| Formula | Space group | System | Functional | Remark | Result | experimental value |
|---|---|---|---|---|---|---|
| B4 MgSe | - | pressure: 4.5 GPa | PBEsol | - | lowest optical phonon frequency at Γ (imaginary shown as negative) 44.69 cm⁻¹; average κ_L at 300 K 7.248 W/m-K; 300 K lattice thermal conductivity (LTC) transverse to the c axis 6.517 W/m-K; average κ_L at 300 K (isotopically pure) 7.477 W/m-K | - |
| CsSrI3 | Cmcm | - | rev-vdW-DF2 | - | energy required to liberate iodine as a solid 2.67 eV per I atom | - |
| half-Heusler LiAlSi | - | (110) in-plane biaxial strain of +2%, no out-of-plane cell relaxation | LDA | - | lowest optical phonon frequency at Γ (imaginary shown as negative) 343.3 cm⁻¹ | - |
| tetragonal CsAgCl2 | - | - | r²SCAN | without LO-TO splitting | ω_max(Γ) 220 cm⁻¹ | - |
| GaAl3N4 | I-42m | - | GLLB-SC | - | CBM effective mass 0.30 m_e | - |
| K4Pt3Sb2 | P-3m1 | - | r²SCAN+rVV10 | - | decomposition energy (negative if stable) 7 meV per atom | - |
| BaMgGa | Pnma | - | r²SCAN | - | density 4.30 g/cc; decomposition energy (negative if stable) 47 meV per atom; cohesive energy per atom 2.52 eV/atom; DOS at E_F 0.86 per eV per atom | - |
| TaNbS2Cl2 | Pm | - | vdW-DF-cx | - | E_form -1.23 eV/atom | - |
| CsSb(PO4)2 | P-3 | - | r²SCAN+rVV10 | - | shear modulus μ 31 GPa; elastic modulus 72 GPa | - |
| KC8 | R3m | - | r²SCAN+rVV10 | - | smallest eigenvalue of the plasma frequency tensor 1.48 eV; solar absorptivity of a planar surface 50 %; negative of the ratio of the real to the imaginary part of the permittivity at 633 nm 2.74; spectral reflectance at 633 nm 57 % | - |
| Li2CoSiO4 | Pmn21 | double counting: following, kelvin: 600 | PBEsol+DMFT at 600 K | - | proportion of states on the magnetic ions at the poorer edge of the DMFT band gap, defined as 0 if the gap is absent or set by a broad band 86 %; average long-lived magnetic moment of the Co atoms from DMFT 2.9 Bohr magnetons | - |
| Al | Fm-3m | +1% equibiaxial strain in (110) | r²SCAN | doubtful: the k-mesh, or the interpolation on it, may be too coarse | mean atomic volume 16.2 Å^3/atom | unstrained Al (Fm-3m): volume 16.60 Å³/atom (diffraction) |